First-principles data

crystal & space group & case & theory & mean atomic volume [Å^3/atom] & expt. \\
\hline
hydrogen bromide phase III & Cmc2$_{1}$ & - & HSE06+D3 & 25.0 & volume = 23.36 Å³/atom (diffraction) \\
MnNp$_{2}$N$_{3}$ & Immm & - & r²SCAN & 13.1 & - \\
NiZr2Se6 & C2/m & - & r2SCAN+rVV10 & 23.3 & - \\
MoSn$_{2}$S$_{6}$ & R$\bar{3}$ & - & rVV10 & 22.4 & - \\
Ag$_{2}$CoCl$_{4}$ & I$\bar{4}$2m & - & r2SCAN+U+rVV10 & 24.2 & - \\
SrZnSn(PO$_{4}$)$_{2}$ & P$\bar{1}$ & - & r²SCAN & 14.3 & - \\
KNaTeF$_{6}$ & P312 & - & r²SCAN & 18.1 & - \\
Au$_{2}$Sn$_{2}$O$_{3}$ & P1 & - & r2SCAN+rVV10 & 14.7 & - \\
CaMg$_{15}$Ge$_{16}$AsN$_{31}$ & P1 & spin-paired calculation & r²SCAN & 12.1 & - \\
C$_{14}$H$_{10}$Hg$_{2}$S$_{2}$ & P$\bar{1}$ & - & r2SCAN+rVV10 & 11.9 & - \\
ordered RbAgSe$_{0.5}$Te$_{0.5}$ & P$\bar{6}$m2 & - & r2SCAN+SOC & 32.1 & - \\
Zn3I2Cl4 & P-4m2 & - & r2SCAN+rVV10 & 27.5 & - \\
IrSi & Pm-3m & - & DFT-LDA & 13.1 & IrSi (Pnma): volume = 13.99 Å³/atom (diffraction) \\
LiCaAlH$_{6}$ & P$\bar{3}$1c & - & r²SCAN & 10.3 & - \\
Cu$_{2}$Au$_{4}$AlSb & R$\bar{3}$m & - & r²SCAN & 17.2 & - \\
HfPd$_{6}$Sb & P4/mmm & - & r²SCAN & 16.0 & - \\